First-principles data

Crystal, Space group, System, observed, Method, Result
"InxAl1−xP (x = 0.4375)/GaAs1−xPx (x = 0.25) heterostructure, (001) orientation, at the in-plane lattice constant of GaAs", -, -, -, HSE06 + SOC, VBO (first layer relative to the second layer) -0.733 eV; calculated energy gap of the first layer 2.18 eV; calculated energy gap of the second layer 1.51 eV
triclinic NSe2O, P-1, at 0.5 GPa, -, PET-OMat-S+D3(BJ) (machine-learned potential), min. optical phonon freq. at Γ (imag. as negative) 37.13 1/cm
monoclinic CaAs2N4, Cc, -, -, r²SCAN, crystallographic density Dx 4.246 g/cc; average nearest-neighbor distance ⟨dNN⟩ 1.869 Å; lattice parameter along the a axis 7.778 Å; b 11.75 Å; unit-cell parameter c 5.706 Å; conventional-cell β 132.4 °
orthorhombic AuScSnSeS2, Cmcm, -, -, r²SCAN, elastic constant C11 85.5 GPa; elastic constant C12 30.9 GPa; elastic constant C13 30.6 GPa; elastic constant C22 60.4 GPa; elastic constant C23 27.9 GPa; elastic constant C33 166 GPa
BaPbO3, Imma, -, -, r2SCAN shifted to the HSE06 gap, calculated absorption onset relative to the band gap 0.55 eV; direct-transition absorption onset at α = 10 × 10⁴ cm⁻¹ 1.50 eV; α_direct at λ = 589 nm 13 per μm; ideal solar cell efficiency for a 0.5 μm thick absorber with direct absorption only 10.1 %
tetragonal Rb2Sc2P2S, I4/mmm, -, -, GGA-PBEsol, volume per atom 27.1 Å³/atom
monoclinic Co3PtNi4, Cm, -, -, r²SCAN, DOS near EF (about ±0.2 eV) 0.880 states/eV per atom; degree of spin polarisation around EF -67.52 %; highest spin magnetic moment among all atomic sites 2.006 μB
triclinic Na2SnGe2O6(OH)2, P-1, -, -, r²SCAN, 5s orbital population per Sn atom (occupied states) 0.6; occupied Sn 5s band centre relative to the VBM -6.32 eV; 5p orbital population per Sn atom (occupied states) 0.9; occupied Sn 5p band centre relative to the VBM -3.76 eV; 4s orbital population per Ge atom (occupied states) 0.6; occupied Ge 4s band centre relative to the VBM -7.18 eV
orthorhombic Sb2S3, -, -, volume 24.36 Å³/atom (diffraction), r2SCAN+rVV10, volume per atom 24.7 Å³/atom
orthorhombic Sr2RhZn, Amm2, -, -, r²SCAN, Sr 4d projected DOS at the Fermi level (states/eV per Sr atom) 0.38; Rh 4d projected DOS at the Fermi level (states/eV per Rh atom) 0.40; Zn 3d projected DOS at the Fermi level (states/eV per Zn atom) 0.008
tetragonal HfCu, P4/nmm, -, -, r²SCAN, interband imaginary permittivity ε″ at 3 eV 18; interband imaginary permittivity ε″ at 5 eV 9.0
orthorhombic Ga4P3Sb, Amm2, on the lattice of In4P3Sb, -, r²SCAN, average nearest-neighbor distance ⟨dNN⟩ 2.566 Å; mean bond length between the Ga site and its 4 nearest neighbours 2.631 Å
tetragonal BaAg6Sb2, P4/mmm, -, -, r²SCAN, g(EF) 0.24 per eV per atom
monoclinic C7H6N4, P21/c, -, -, r2SCAN+rVV10, electron effective mass 5.00 mₑ
tetragonal Hg2CdZnS4, I-42m, "antisite cadmium on the zinc sublattice, in the growth that favours it most", -, r2SCAN with HSE06 band edges, ΔEf(q = +2) with the Fermi energy at the VBM 0.31 eV; ΔEf(q = 0) with the Fermi energy at the VBM 0.08 eV
cubic Ta3RuAl2C, Fd-3m, -, -, r²SCAN, "bare intraband plasma frequency ħω_p 2.45 eV; lowest bulk plasmon energy 20.19 eV; solar absorptance αs (opaque) 44 %; daylight transmittance of a 10 nm film 20 %; mean ε2 over 800–2500 nm (interband only, no Drude term) 42"
monoclinic ZnGeO3, C2/c, -, -, r²SCAN, square root of the a-axis mean-square displacement of Zn at 298 K 0.099 Å; root-mean-square displacement of zinc atoms along b at 298 K 0.088 Å; r.m.s. amplitude of thermal vibration of Zn along the c-axis at T = 298 K 0.080 Å; square root of the a-axis mean-square displacement of Ge at 298 K 0.069 Å; root-mean-square displacement of germanium atoms along b at 298 K 0.072 Å; r.m.s. amplitude of thermal vibration of Ge along the c-axis at T = 298 K 0.070 Å
cubic Hf3InB, Pm-3m, -, -, r²SCAN, compression modulus 132 GPa
Ba2CoO4, Pnma, -, -, r2SCAN+U shifted to the HSE06 gap, "refractive index na at 589 nm 2.16; n (E ∥ b, λ = 589 nm) 2.14; n (E ∥ c, λ = 589 nm) 2.08"
monoclinic Ag2BeSiO4, Pc, -, -, r²SCAN, crystallographic density Dx 5.87 g/cc; energy above the convex hull of competing phases 15 meV atom⁻¹; cohesive energy 5.11 eV atom⁻¹
orthorhombic HfV3B4, Pmm2, -, -, r²SCAN, bare intraband plasma frequency ħω_p 3.27 eV; smallest principal Drude plasma energy ħω_p 2.44 eV; lowest bulk plasmon energy 22.55 eV; solar absorptance αs (opaque) 45 %; daylight transmittance of a 10 nm film 24 %; hyperbolic bandwidth 0.00 eV
ZnZr3N, Pmmm, -, -, GGA-PBEsol, min. optical phonon freq. at Γ (imag. as negative) 99.40 1/cm
rhombohedral In3Al2As5, R-3m, -, -, r²SCAN, ΔEf -0.19 eV atom⁻¹
SrTi(BO3)2, R-3, -, -, r²SCAN, elastic shear modulus 54 GPa; E 141 GPa
rhombohedral MgTa3Fe8, R3m, -, -, MACE-MPA-0 (machine-learned potential), ΔEf -0.15 eV atom⁻¹
monoclinic CsRb2HfBr8, P2/m, -, -, r2SCAN+rVV10, volume per atom 34.2 Å³/atom
rhombohedral TlIn2NpI6, R3, -, -, r2SCAN+rVV10, absolute local spin moment on Np including SOC 3.71 μB; net spin magnetisation including spin-orbit coupling 3.88 μB per formula unit
monoclinic FeGa2(PO4)3, C2, -, -, r2SCAN+U, ΔE_hull 6 meV atom⁻¹; crystallographic density Dx 3.37 g/cc
orthorhombic HfSn2, Fddd, -, -, r²SCAN, ρλ along the worst axis 17.1 ×10⁻¹⁶ Ω m²
orthorhombic HfZr2CoRh2Al3, Amm2, -, -, r²SCAN, hafnium electric field gradient (Vzz) 8.92 ×10²¹ V/m²; EFG asymmetry parameter η at the Hf site 0.19; magnitude of the Hf quadrupole coupling constant 727 MHz; highest nuclear quadrupole resonance frequency of hafnium 155 MHz; zirconium electric field gradient (Vzz) 3.15 ×10²¹ V/m²; EFG asymmetry parameter η at the Zr site 0.19
monoclinic Ag2Nb4O11, Cc, -, -, r²SCAN, compression modulus 146 GPa
AgAlTeSe, I212121, Se vacancy, -, r2SCAN+rVV10 with HSE06 band edges, number of unpaired spins in charge state +2 0.00; number of unpaired spins in charge state 0 0.00; number of unpaired spins in charge state -1 1